Benchmark for farringtonite Mg3(PO4)2 (P21/c)

### Formation energy
| source | value | notes |
|---|---|---|
| PET-OMATPES (a learned potential that was trained on r2SCAN), at its own relaxed structure and not DFT's | -2.853 eV/atom | calculated |
| r2SCAN+rVV10 | -2.889 eV/atom | calculated |
| r2SCANh | -2.883 eV/atom | calculated |
| SevenNet-0 (machine-learned potential) | -2.672 eV/atom | calculated |
| PBE0 | -2.762 eV/atom | calculated |
| LDA | -2.95 eV/atom | calculated |
| HSEsol | -2.825 eV/atom | calculated |
| rev-vdW-DF2 | -2.746 eV/atom | calculated |
| PBEsol | -2.694 eV/atom | calculated |
| r²SCAN | -2.855 eV/atom | calculated |
| PBE | -2.621 eV/atom | calculated |
| MACE-MPA-0 (a learned potential that was trained on PBE), at its own relaxed structure and not DFT's | -2.586 eV/atom | calculated |
| r2SCAN+D4 | -2.898 eV/atom | calculated |
| HSE06 | -2.754 eV/atom | calculated |
| measured | -3780 kJ/mol, or -3.014 eV/atom | formation enthalpy, powder, 298 K, tabulated thermochemical value |
| measured | -3745.1 kJ/mol, or -2.9858 eV/atom | formation enthalpy, farringtonite, 298.15 K |
| measured | -3780.7 kJ/mol, or -3.0142 eV/atom | formation enthalpy, 298 K |

### Heat capacity at 300 K
| source | value | notes |
|---|---|---|
| r²SCAN | 211.9 J/(K mol Mg3(PO4)2) | calculated |
| measured | 213.47 J/(mol K) | heat capacity, 298 K |
| measured | 213.1 J/(mol K) | heat capacity, 298 K, Shomate fit to the JANAF calorimetric table |

### Bulk modulus
| source | value | notes |
|---|---|---|
| r²SCAN | 82 GPa | calculated |
| r2SCAN+rVV10 | 85 GPa | calculated |
| measured | 81.6 GPa | chopinite (Mg-sarcopside), Mg3(PO4)2-II, powder, 300 K, synchrotron energy-dispersive XRD |

### Density
| source | value | notes |
|---|---|---|
| PBE | 2.661 g/cm³ | calculated |
| r2SCAN+rVV10 | 2.79 g/cm³ | calculated |
| HSE06 | 2.73 g/cm³ | calculated |
| r²SCAN | 2.76 g/cm³ | calculated |
| measured | 2.76 g/cm³ | farringtonite, calculated from X-ray cell |
| measured | 2.74 g/cm³ | farringtonite, measured specific gravity |